DFT results

* BaSr3Zr4O12 (space group Pm, no. 6): HSE theoretical bandgap 5.1 eV
* Bi4Sb2S2Te7, sheet: GGA-PBEsol (remark: doubtful) ionization energy 5.4 eV
* AlInAs2 (001) [zincblende (100)] on top of gallium arsenide (100), coincidence cell 2: r²SCAN+rVV10 with HSE06 band edges (remark: not checked against measurements) valence band discontinuity ΔEv (positive if higher in AlInAs2) -0.21 eV, conduction band discontinuity ΔEc (positive if higher in AlInAs2) -0.12 eV
* mullite-type Bi2Al4O9, H in an interstitial position (H_{i}), defect formation energy minimized over growth conditions: r²SCAN with HSE06 band edges formation energy at the VBM for charge state +1 -1.31 eV, formation energy at the VBM for charge state -1 5.13 eV
* MnNiPt6 (space group P4/mmm, no. 123): r²SCAN theoretical bandgap 0.0 eV
* Th3P4-type Nd3S4: r²SCAN DOS at the Fermi level 0.69 per eV per atom
* Dion–Jacobson layered perovskite CsLaNb2O7: r²SCAN shear modulus G 46.3 GPa, Young's modulus (Y) 117 GPa, transverse contraction ratio 0.26, volumetric mass density 5.47 g/cm3, B 76.7 GPa, universal elastic anisotropy (AU) 2.0
* Zn2SnGeAs4 (space group I-4, no. 82), (101) facet, half a layer of Zn termination above As, from the bulk band edges: HSE surface ionization energy 5.2 eV
* BaCaMgAsP (space group Cmc2_1, no. 36), C on the As site (C_{As}), defect formation energy minimized over growth conditions: r²SCAN+rVV10 with HSE06 band edges formation energy with the Fermi level at midgap 2.41 eV
* Y2Te3 (space group Fddd, no. 70): HSE volumetric mass density 5.295 g/cm3, mean NN distance 3.068 Å, lattice constant a 8.753 Å, b lattice parameter 12.31 Å, lattice constant c 26.11 Å, avg. NN distance at the Te site (4 neighbors) 3.074 Å
* CsRb2At3 (space group P-3m1), +1% biaxial strain in the (0001) plane: GGA-PBEsol (remark: without LO-TO splitting) highest optical phonon frequency at Γ 79 cm^-1
* AgSb (space group I4_1/amd, no. 141): HSE electronic DOS in a window of about ±0.2 eV centered on the Fermi energy 0.368 states/eV per atom
* RhIn2 (space group P4/mmm, no. 123): r²SCAN atomic volume 21 Å³/atom
* Ba2Ag2Te3 (space group C2/m, no. 12): r²SCAN+rVV10 shear modulus G 17 GPa, Young's modulus (Y) 45 GPa
* WMoS4 (space group P-6m2, no. 187), Co on the W site (Co_{W}): r²SCAN+rVV10 with HSE06 band edges ε(0/−1) − Ev 0.85 eV, Ec − ε(0/−1) 0.52 eV, ε(−1/−2) − Ev 1.07 eV, Ec − ε(−1/−2) 0.30 eV
* CsCl-type CsI (space group Pm-3m): r²SCAN (remark: without LO-TO splitting) highest optical phonon frequency at Γ 57 cm^-1; vs expt.: highest zone-centre phonon 63.7 cm⁻¹ (give or take 1.7)